Simulation summary

Within r2SCAN+U, triclinic Dy<sub>2</sub>CuGe<sub>4</sub>O<sub>12</sub> (P-1, No. 2) is found to have a volume of 13.2 Å³/atom. When it is measured, the volume is 13.24 Å³/atom (diffraction).
Within r²SCAN, LaMgAu4Ga2 (No. 166) is found to have a volume of 19.8 Å³/atom.
Within PBEsol, stannite copper zinc tin sulphide is found to have a volume of 19.4 Å³/atom. Experiment gives Cu2ZnSnS4 (I-4) a volume of 20.02 Å³/atom (293 K, diffraction).
Within r²SCAN, orthorhombic CsK<sub>2</sub>Br<sub>3</sub> (Immm, No. 71) is found to have a volume of 40.6 Å³/atom.
Within HSE06, orthorhombic Al<sub>4</sub>SiO<sub>4</sub> (Cmc2<sub>1</sub>, No. 36) is found to have a volume of 15.5 Å³/atom.
Within r2SCAN-L, tetragonal Ge<sub>3</sub>Si (P-4m2, No. 115) (+3% [001] uniaxial strain) is found to have a volume of 22.5 Å³/atom.
Within PBEsol, rhombohedral La<sub>2</sub>AsTe (R-3m, No. 166) (-1% biaxial strain parallel to (11-20)) is found to have a volume of 30.2 Å³/atom.
trigonal LaYAl<sub>2</sub>O<sub>6</sub> (P-3m1, No. 164) was studied in MACE-MPA-0 (machine-learned potential), where its volume equals 12.9 Å³/atom.
Within r2SCAN+rVV10, tetragonal KNaPtSiTe<sub>4</sub> (I4/mcm, No. 140) is found to have a volume of 29.4 Å³/atom.
triclinic C<sub>18</sub>H<sub>10</sub>Te<sub>4</sub> (P-1, No. 2) was studied in PET-OMat-S+D3(BJ) (machine-learned potential), where its volume equals 12.5 Å³/atom.
zirconium tin carbide MAX phase (P6<sub>3</sub>/mmc, No. 194) was studied in r²SCAN, where its volume equals 18.1 Å³/atom.
hexagonal vanadium(III) nitride (VN) (P6<sub>3</sub>/mmc, No. 194) was studied in r²SCAN, where its volume equals 8.4 Å³/atom. When VN (Fm-3m) is measured, the volume is 8.79 Å³/atom (diffraction).
C16H14FeN2O4S (P-1) was studied in r2SCAN+rVV10, where its volume equals 10.2 Å³/atom.
rhombohedral Li<sub>3</sub>TaSSe<sub>3</sub> (R3m, No. 160) was studied in MACE-MPA-0+D3(BJ) (machine-learned potential), where its volume equals 28.4 Å³/atom.
Within r2SCAN+rVV10, monoclinic KIn<sub>2</sub>Sb<sub>2</sub> (C2/m, No. 12) is found to have a volume of 33.7 Å³/atom.
CdAu2Al (P4/mmm) was studied in LDA, where its volume equals 16.7 Å³/atom.
orthorhombic Ag<sub>3</sub>Ru<sub>4</sub>Te<sub>8</sub>SeCl (Pmn2<sub>1</sub>, No. 31) was studied in r²SCAN, where its volume equals 23.0 Å³/atom.
triclinic C<sub>16</sub>H<sub>12</sub>O<sub>5</sub>S (P-1, No. 2) was studied in r2SCAN+rVV10, where its volume equals 9.7 Å³/atom.
tetragonal Y<sub>3</sub>ZrIr<sub>2</sub>Rh<sub>2</sub> (P4/mmm, No. 123) (superlattice period 4 + 4) was studied in PBEsol, where its volume equals 18.9 Å³/atom.
Within r2SCAN+rVV10, orthorhombic Hg<sub>4</sub>AsI<sub>5</sub> (Cmce, No. 64) is found to have a volume of 36.2 Å³/atom.
Within PBEsol, trigonal Al<sub>3</sub>P<sub>2</sub>Sb (P3m1, No. 156) (-2.4% [11-20] uniaxial strain) is found to have a volume of 22.9 Å³/atom.
Within HSE06+D3, rhombohedral GaSiSbTe (R3m, No. 160) is found to have a volume of 27.5 Å³/atom.
monoclinic Mn<sub>2</sub>Ag<sub>2</sub>AsS<sub>6</sub> (C2/m, No. 12) (C2/m atomic arrangement with 56% mixed pairs) was studied in PBEsol, where its volume equals 18.7 Å³/atom.
Within r²SCAN, hexagonal Cu<sub>2</sub>Ge (P6<sub>3</sub>/mmc, No. 194) is found to have a volume of 13.3 Å³/atom.